r²SCAN gives V3Se4 (space group #176) an average volume per atom of 21.4 Å³ per atom. Measurements on V3Se4 (C2/m) find a volume of 18.24 Å³/atom (diffraction).

r²SCAN gives K3Hg2SbO6 (space group #12) an average volume per atom of 15.9 Å³ per atom.